First-principles data

Task: estimate the r²SCAN result for BaCaZnSn (No. 216).
Answer: K0 32 GPa

Q: What does SevenNet-0 (machine-learned potential) give for V4Mn7NiGa4 (No. 215)?
A: The K0 is 164 GPa.

Task: estimate the PET-OMAD-S (machine-learned potential) result for CuGePS (R3m).
Answer: K0 85 GPa

Task: estimate the r²SCAN result for antiperovskite Li3OBr (No. 221).
Answer: K0 53 GPa

Q: What does SCAN give for rock-salt CsH?
A: The K0 is 10 GPa.
As measured, it has a bulk modulus of 8 GPa (powder, high-pressure X-ray diffraction).

Task: estimate the PET-OMat-S (machine-learned potential) result for Tl4AsP3S8Se8 (No. 5).
Answer: K0 10 GPa

Task: estimate the r²SCAN result for MoPO4 (No. 63) (at 15 GPa) (remark: not the ground state).
Answer: K0 161 GPa

Task: estimate the r²SCAN result for Mg4Mo2O9 (No. 15).
Answer: K0 158 GPa

Task: estimate the PET-MAD, Reuss's bound at 300 K, on a structure that the potential relaxed and DFT didn't result for B2 MgAg.
Answer: K0 61 GPa
As measured, MgAg (Pm-3m) has a bulk modulus of 67.6 GPa (beta', single crystal, 150 K, from single-crystal elastic constants).

Q: What does MACE-MPA-0 (machine-learned potential) give for ZnSiPAs (No. 9)?
A: The K0 is 82 GPa.

Task: estimate the r²SCAN result for Sr3SbBO3 (P63/mmc).
Answer: K0 57 GPa

Q: What does r²SCAN+U give for CsCrV2O7 (No. 13)?
A: The K0 is 69 GPa.

Task: estimate the r²SCAN result for Sc4Hf (No. 65).
Answer: K0 63 GPa

Task: estimate the r²SCAN result for Sc2MgPd4In (P4/mmm).
Answer: K0 122 GPa

Q: What does r²SCAN give for LaPd3Ge (No. 107)?
A: The K0 is 121 GPa.

Q: What does SevenNet-0 (machine-learned potential) give for Ta2Pt9Ni (No. 123)?
A: The K0 is 237 GPa.